According to r2SCAN+rVV10, C10H4Br4N2 in Cc, #9 has a volume of 14.9 Å³/atom. In the lab, it shows a volume of 15.21 Å³/atom (110 K, diffraction).
At the r2SCAN with spin–orbit coupling level, Br3K7O2 in I4/mmm, #139 shows a r²SCAN energy gap with spin-orbit interaction of 1.40 eV.
According to r²SCAN, the (100) surface of CaSnO2S in P4mm (ending in half a plane of SnOS over CaO, from the bulk band edges) has a surface electron affinity χ of 5.00 eV.
According to r²SCAN, AlGaNi4 in C2/m, #12 has an Al 3p orbital occupancy per atom of 2.5 and a band center ε_3p − E_F of occupied Al states of -4.33 eV.
At the PET-OMat-S (machine-learned potential) level, AgGa5S4Se4 in P-42m, #111 shows a ΔH_f of -0.58 eV/atom.
According to r²SCAN, LiCmP4O12 in C2/c, #15 has a Cm 6d electron count per atom (filled states) of 1.1, an occupied Cm 6d band center relative to the VBM of -4.06 eV, a Cm 5f electron count per atom (filled states) of 7.1, an occupied Cm 5f band center relative to the VBM of -0.36 eV, a P 3p orbital occupancy per atom of 1.1 and a mean energy of the filled phosphorus 3p states measured from the valence band edge of -6.28 eV.
According to r²SCAN, LaSi2Zn2 in I4/mmm, #139 has a V_zz at the La nucleus of 6.58 ×10²¹ V/m², an electric field gradient asymmetry η at the lanthanum nucleus of 0.00, a La quadrupolar coupling constant C_Q (absolute value) of 32.8 MHz, a highest nuclear quadrupole resonance frequency of lanthanum of 7.02 MHz, a V_zz at the Zn nucleus of -2.71 ×10²¹ V/m² and an electric field gradient asymmetry η at the zinc nucleus of 0.00.
At the r2SCAN+U+rVV10 level, Cl6MnSrTl in P-3, #147 shows a formation energy relative to the convex hull of 83 meV per atom, a ρ_calc of 3.68 g/cm³ and a formation energy with SOC of -1.726 eV/atom.
According to r2SCAN+rVV10, CoS in P4/nmm has a wavelength of the dip in reflectivity of 480 nm and a reflectance at the dip of 38 %.
At the r²SCAN level, CdHg3S4 in P-43m, #215 shows a calculated E_g (direct) of 0.197 eV.
According to r2SCAN+rVV10 with HSE06 band edges, Ia-3 Lu2O3(110) on Fm-3m CaS(100) has a valence band offset ΔE_v (positive if lower in CaS) of -1.28 eV and a conduction band offset ΔE_c (positive if lower in CaS) of 1.04 eV.
According to GGA-PBEsol, Ca2GaLi3 in Cm, #8 (remark: without LO-TO splitting) has a highest phonon wavenumber at q = 0 (without LO–TO splitting) of 329 cm⁻¹.
At the r²SCAN level, Ca3Zn in P-6m2 shows a volume of 36.1 Å³/atom.
At the r²SCAN level, Al11Ti4Zn in P4mm, #99 shows a ΔH_f of -0.42 eV/atom.
According to AM05, a neutral tungsten vacancy defect (site 3 of 3) in C6NbTa2W3 in Cm, #8 (24-atom simulation cell) has an electronic density of states near the Fermi level (within about 0.4 eV) of 0.469 states/eV per atom.
At the r2SCAN+rVV10 level, Pb2Se5 in P1, #1 shows a vibrational Helmholtz energy A_vib at 50 K of 16 meV per atom, a vibrational Helmholtz energy A_vib at 200 K of -26 meV per atom, a vibrational Helmholtz energy A_vib at 298 K of -70 meV per atom, a vibrational Helmholtz energy A_vib at 600 K of -252 meV per atom and a vibrational Helmholtz energy A_vib at 1000 K of -552 meV per atom.